Within DFT-r2SCAN, Sr2AuZn3 intermetallic (Fmmm, #69) is found to have an energy above the ground-state hull of 14 meV/atom, a cohesive energy of 2.33 eV atom⁻¹, an electronic DOS g(EF) of 0.59 per eV per atom, a γ_bare of 8.40 mJ/(mol K²), a volumetric mass density of 6.28 g/cc and a formation energy E_f calculated with spin–orbit coupling (SOC) of -0.434 eV atom⁻¹.

the potassium americium chloride KAm2Cl6 (P-31m, #162) was studied in r²SCAN+rVV10, where its energy above the ground-state hull equals 55 meV/atom, its cohesive energy equals 4.01 eV atom⁻¹, its electronic DOS g(EF) equals 0.67 per eV per atom, its γ_bare equals 14.31 mJ/(mol K²), its volumetric mass density equals 4.22 g/cc and its formation energy E_f calculated with spin–orbit coupling (SOC) equals -2.443 eV atom⁻¹.

Within DFT-r2SCAN, BaYPd2In4 (Amm2) is found to have an energy above the ground-state hull of 76 meV/atom, a cohesive energy of 3.65 eV atom⁻¹, an electronic DOS g(EF) of 0.43 per eV per atom, a γ_bare of 8.08 mJ/(mol K²) and a volumetric mass density of 7.72 g/cc.

Within DFT-r2SCAN, Rb2AcTa2O7 (I4/mmm) is found to have an energy above the ground-state hull of 0.0 meV/atom, a cohesive energy of 6.40 eV atom⁻¹, an electronic DOS g(EF) of 0.09 per eV per atom, a γ_bare of 2.5 mJ/(mol K²), a volumetric mass density of 7.83 g/cc and a formation energy E_f calculated with spin–orbit coupling (SOC) of -2.990 eV atom⁻¹.

Within DFT-r2SCAN, Mn3Rh12Ir intermetallic (P4/mmm, #123) is found to have an energy above the ground-state hull of 14 meV/atom, a cohesive energy of 5.30 eV atom⁻¹, an electronic DOS g(EF) of 1.01 per eV per atom, a γ_bare of 38.2 mJ/(mol K²), a volumetric mass density of 12.01 g/cc and a formation energy E_f calculated with spin–orbit coupling (SOC) of -0.172 eV atom⁻¹.

C2GeNb4Sn (P-6m2, #187) was studied in DFT-r2SCAN, where its energy above the ground-state hull equals 39 meV/atom, its cohesive energy equals 6.55 eV atom⁻¹, its electronic DOS g(EF) equals 0.49 per eV per atom, its γ_bare equals 9.20 mJ/(mol K²), its volumetric mass density equals 8.06 g/cc and its formation energy E_f calculated with spin–orbit coupling (SOC) equals -0.539 eV atom⁻¹.

YPd7Au4 intermetallic (P-1, #2) was studied in DFT-r2SCAN, where its energy above the ground-state hull equals 13 meV/atom, its cohesive energy equals 4.24 eV atom⁻¹, its electronic DOS g(EF) equals 0.30 per eV per atom, its γ_bare equals 8.5 mJ/(mol K²), its volumetric mass density equals 13.59 g/cc and its formation energy E_f calculated with spin–orbit coupling (SOC) equals -0.371 eV atom⁻¹.

Within DFT-r2SCAN, Y8CuAg2 (C2/m) is found to have an energy above the ground-state hull of 44 meV/atom, a cohesive energy of 3.99 eV atom⁻¹, an electronic DOS g(EF) of 0.91 per eV per atom, a γ_bare of 23.6 mJ/(mol K²) and a volumetric mass density of 5.44 g/cc.

the calcium titanium antimonide CaTiSb (P4/nmm, #129) was studied in DFT-r2SCAN, where its energy above the ground-state hull equals 63 meV/atom, its cohesive energy equals 3.92 eV atom⁻¹, its electronic DOS g(EF) equals 0.15 per eV per atom, its γ_bare equals 1.08 mJ/(mol K²), its volumetric mass density equals 4.67 g/cc and its formation energy E_f calculated with spin–orbit coupling (SOC) equals -0.810 eV atom⁻¹.

the yttrium palladium sulfide YPd3S4 (Pm-3n, #223) was studied in DFT-r2SCAN, where its energy above the ground-state hull equals 4 meV/atom, its cohesive energy equals 4.58 eV atom⁻¹, its electronic DOS g(EF) equals 0.42 per eV per atom, its γ_bare equals 8.00 mJ/(mol K²) and its volumetric mass density equals 6.00 g/cc.

MnNi4In intermetallic (F-43m, #216) was studied in DFT-r2SCAN, where its energy above the ground-state hull equals 77 meV/atom, its cohesive energy equals 4.17 eV atom⁻¹, its electronic DOS g(EF) equals 0.60 per eV per atom, its γ_bare equals 8.52 mJ/(mol K²) and its volumetric mass density equals 8.80 g/cc.

Within DFT-r2SCAN, Fe3Ni (Pm-3n) is found to have an energy above the ground-state hull of 40 meV/atom, a cohesive energy of 4.69 eV atom⁻¹, an electronic DOS g(EF) of 0.71 per eV per atom, a γ_bare of 6.68 mJ/(mol K²) and a volumetric mass density of 8.04 g/cc.

Within DFT-r2SCAN, CaRhAuGa2 intermetallic (P4/nmm, #129) is found to have an energy above the ground-state hull of 95 meV/atom, a cohesive energy of 3.99 eV atom⁻¹, an electronic DOS g(EF) of 0.46 per eV per atom, a γ_bare of 5.45 mJ/(mol K²), a volumetric mass density of 8.26 g/cc and a formation energy E_f calculated with spin–orbit coupling (SOC) of -0.666 eV atom⁻¹.

Sc4PdAl3 intermetallic (P4/mmm, #123) was studied in DFT-r2SCAN, where its energy above the ground-state hull equals 22 meV/atom, its cohesive energy equals 4.46 eV atom⁻¹, its electronic DOS g(EF) equals 0.37 per eV per atom, its γ_bare equals 7.04 mJ/(mol K²) and its volumetric mass density equals 4.04 g/cc.

the gold tin germanide Au8Sn2Ge (C2/m, #12) was studied in DFT-r2SCAN, where its energy above the ground-state hull equals 102 meV/atom, its cohesive energy equals 3.38 eV atom⁻¹, its electronic DOS g(EF) equals 0.32 per eV per atom, its γ_bare equals 8.4 mJ/(mol K²), its volumetric mass density equals 13.85 g/cc and its formation energy E_f calculated with spin–orbit coupling (SOC) equals 0.056 eV atom⁻¹.

In the lab, LaTe3 (Cmcm) shows a Sommerfeld coefficient of 1.1 mJ/(mol K²) (with the Fermi surface partly gapped by charge-density waves, from 1.9 to 3.7 K, from the heat capacity, on a single crystal) and a density of 6.88 g/cm³ (orthorhombic (pseudotetragonal)). LaTe3 (Cmcm) was studied in r²SCAN+rVV10, where its energy above the ground-state hull equals 0.0 meV/atom, its cohesive energy equals 4.19 eV atom⁻¹, its electronic DOS g(EF) equals 0.20 per eV per atom, its γ_bare equals 1.84 mJ/(mol K²), its volumetric mass density equals 6.70 g/cc and its formation energy E_f calculated with spin–orbit coupling (SOC) equals -1.251 eV atom⁻¹.

Within r²SCAN+U, quadruple perovskite CeCu3Mn4O12 is found to have an energy above the ground-state hull of 0.0 meV/atom, an electronic DOS g(EF) of 0.21 per eV per atom, a γ_bare of 9.8 mJ/(mol K²) and a volumetric mass density of 6.28 g/cc.

the strontium nickel palladium arsenide Sr2Ni3PdAs4 (P-4m2, #115) was studied in DFT-r2SCAN, where its energy above the ground-state hull equals 23 meV/atom, its cohesive energy equals 4.05 eV atom⁻¹, its electronic DOS g(EF) equals 0.59 per eV per atom, its γ_bare equals 13.9 mJ/(mol K²) and its volumetric mass density equals 7.06 g/cc.

Nb4FeGa (P4/mcc) was studied in DFT-r2SCAN, where its energy above the ground-state hull equals 83 meV/atom, its cohesive energy equals 5.65 eV atom⁻¹, its electronic DOS g(EF) equals 0.87 per eV per atom, its γ_bare equals 12.24 mJ/(mol K²) and its volumetric mass density equals 8.29 g/cc.

ClP5Pu6 (C2/m, #12) was studied in DFT-r2SCAN, where its energy above the ground-state hull equals 0.0 meV/atom, its cohesive energy equals 4.74 eV atom⁻¹, its electronic DOS g(EF) equals 0.86 per eV per atom, its γ_bare equals 24.4 mJ/(mol K²), its volumetric mass density equals 9.70 g/cc and its formation energy E_f calculated with spin–orbit coupling (SOC) equals -1.592 eV atom⁻¹.

the lanthanum silver aluminum germanide La3AgAl3Ge2 (P-62m, #189) was studied in DFT-r2SCAN, where its energy above the ground-state hull equals 63 meV/atom, its cohesive energy equals 4.33 eV atom⁻¹, its electronic DOS g(EF) equals 0.46 per eV per atom, its γ_bare equals 9.72 mJ/(mol K²) and its volumetric mass density equals 5.93 g/cc.

Mg3Ni2Ag intermetallic (P4/mmm, #123) was studied in DFT-r2SCAN, where its energy above the ground-state hull equals 48 meV/atom, its cohesive energy equals 3.00 eV atom⁻¹, its electronic DOS g(EF) equals 0.32 per eV per atom, its γ_bare equals 4.62 mJ/(mol K²) and its volumetric mass density equals 5.43 g/cc.

Within r²SCAN+rVV10, PdRh3Te8 (C2/m) is found to have an energy above the ground-state hull of 18 meV/atom, a cohesive energy of 3.92 eV atom⁻¹, an electronic DOS g(EF) of 0.43 per eV per atom, a γ_bare of 12.1 mJ/(mol K²), a volumetric mass density of 8.22 g/cc and a formation energy E_f calculated with spin–orbit coupling (SOC) of -0.425 eV atom⁻¹.

Within DFT-r2SCAN, the barium nickel plutonium nitride BaNiPu2N4 (Cmcm, #63) is found to have an energy above the ground-state hull of 0.0 meV/atom, a cohesive energy of 5.15 eV atom⁻¹, an electronic DOS g(EF) of 0.37 per eV per atom, a γ_bare of 6.88 mJ/(mol K²), a volumetric mass density of 10.17 g/cc and a formation energy E_f calculated with spin–orbit coupling (SOC) of -1.158 eV atom⁻¹.

Within r²SCAN+rVV10, HfTiBi4 intermetallic (I422, #97) is found to have an energy above the ground-state hull of 9 meV/atom, a cohesive energy of 3.83 eV atom⁻¹, an electronic DOS g(EF) of 0.36 per eV per atom, a γ_bare of 5.10 mJ/(mol K²), a volumetric mass density of 11.8 g/cc and a formation energy E_f calculated with spin–orbit coupling (SOC) of -0.158 eV atom⁻¹.

the magnesium palladium phosphide Mg2Pd5P (Pbam, #55) was studied in DFT-r2SCAN, where its energy above the ground-state hull equals 16 meV/atom, its cohesive energy equals 4.05 eV atom⁻¹, its electronic DOS g(EF) equals 0.36 per eV per atom, its γ_bare equals 6.88 mJ/(mol K²) and its volumetric mass density equals 8.65 g/cc.

the zirconium tantalum germanide Zr5TaGe4 (P4/m, #83) was studied in DFT-r2SCAN, where its energy above the ground-state hull equals 19 meV/atom, its cohesive energy equals 6.03 eV atom⁻¹, its electronic DOS g(EF) equals 0.60 per eV per atom, its γ_bare equals 14.0 mJ/(mol K²), its volumetric mass density equals 8.14 g/cc and its formation energy E_f calculated with spin–orbit coupling (SOC) equals -0.835 eV atom⁻¹.

the lanthanum iron germanide LaFeGe2 (P-1, #2) was studied in DFT-r2SCAN, where its energy above the ground-state hull equals 45 meV/atom, its cohesive energy equals 4.64 eV atom⁻¹, its electronic DOS g(EF) equals 0.41 per eV per atom, its γ_bare equals 3.84 mJ/(mol K²) and its volumetric mass density equals 6.97 g/cc.

Sr2Rh4IrSb3 (P-4m2) was studied in DFT-r2SCAN, where its energy above the ground-state hull equals 36 meV/atom, its cohesive energy equals 4.64 eV atom⁻¹, its electronic DOS g(EF) equals 0.54 per eV per atom, its γ_bare equals 12.7 mJ/(mol K²), its volumetric mass density equals 8.99 g/cc and its formation energy E_f calculated with spin–orbit coupling (SOC) equals -0.628 eV atom⁻¹.

Heusler GeMnPd2 was studied in DFT-r2SCAN, where its energy above the ground-state hull equals 63 meV/atom, its cohesive energy equals 4.25 eV atom⁻¹, its electronic DOS g(EF) equals 0.41 per eV per atom, its γ_bare equals 3.88 mJ/(mol K²) and its volumetric mass density equals 9.55 g/cc.

Within DFT-r2SCAN, LiAu5 intermetallic (Cmmm, #65) is found to have an energy above the ground-state hull of 0.0 meV/atom, a cohesive energy of 3.36 eV atom⁻¹, an electronic DOS g(EF) of 0.25 per eV per atom, a γ_bare of 3.54 mJ/(mol K²), a volumetric mass density of 16.38 g/cc and a formation energy E_f calculated with spin–orbit coupling (SOC) of -0.252 eV atom⁻¹.

Sc4PdCu2Ag intermetallic (R-3m, #166) was studied in DFT-r2SCAN, where its energy above the ground-state hull equals 14 meV/atom, its cohesive energy equals 4.27 eV atom⁻¹, its electronic DOS g(EF) equals 0.68 per eV per atom, its γ_bare equals 12.72 mJ/(mol K²) and its volumetric mass density equals 6.02 g/cc.